Calculated properties

compound, symmetry, experiment, theory, remark, result
HgAg2GeTe4, I-4, -, DFT-HSE06, -, calculated direct gap Eg^dir 0.55 eV
K2CsAs, Fm-3m, -, DFT-HSE06, -, calculated direct gap Eg^dir 1.73 eV; calculated Eg^SOC 1.66 eV
C5H5N3S3, C2/c, -, HSE06+D3, -, calculated direct gap Eg^dir 3.22 eV; density 1.73 g/cc; energy above the lowest-energy combination of other phases 194 meV atom⁻¹
hexagonal GaYO3, P63cm, -, DFT-HSE06, -, calculated direct gap Eg^dir 4.77 eV; calculated Eg^SOC 4.74 eV
ilmenite NbNaO3, -, "NbNaO3 (Pbcm): smallest direct gap = 4.45 eV (295 K, spectroscopic ellipsometry); NbNaO3 (orthorhombic, Pbcm): density = 4.55 g/cm³; NbNaO3 (perovskite, Pbcm): band gap = 3.3 eV", HSE06+D3, -, calculated direct gap Eg^dir 5.79 eV; calculated Eg^SOC 5.79 eV; density 4.42 g/cc; energy above the lowest-energy combination of other phases 8 meV atom⁻¹
Nb2PdO6, C2/c, -, DFT-r2SCAN, -, calculated direct gap Eg^dir 1.44 eV
Cr3Ba4O10, I4/mmm, -, DFT-r2SCAN, -, calculated direct gap Eg^dir 0.08 eV; calculated Eg^SOC 0.08 eV
P4ON6, Pc, -, DFT-HSE06, -, calculated direct gap Eg^dir 6.04 eV; calculated Eg^SOC 5.89 eV
NaCr3V2Se8, C2/m, -, DFT-r2SCAN, -, calculated direct gap Eg^dir 0.38 eV
Pr2Te4O11, C2/c, -, DFT-r2SCAN, 4f levels left out, calculated direct gap Eg^dir 4.04 eV
CaCd3C4O12, R32, -, DFT-HSE06, -, calculated direct gap Eg^dir 5.71 eV; calculated Eg^SOC 5.06 eV
C11H13N2O2PS, P-1, -, DFT-HSE06, -, calculated direct gap Eg^dir 4.04 eV; calculated Eg^SOC 4.03 eV
UTl2NaS4, P2/m, -, DFT-HSE06, -, calculated direct gap Eg^dir 1.57 eV
Na3H2F, P-3m1, -, DFT-HSE06, -, calculated direct gap Eg^dir 5.93 eV; calculated Eg^SOC 4.79 eV
IrPSeS3, C2/m, -, DFT-HSE06, -, calculated direct gap Eg^dir 2.47 eV; calculated Eg^SOC 2.34 eV; calculated SOC-corrected minimum direct gap 2.43 eV
Pb7TeO13, R3m, -, DFT-HSE06, -, calculated direct gap Eg^dir 2.40 eV; calculated Eg^SOC 2.09 eV; calculated SOC-corrected minimum direct gap 2.35 eV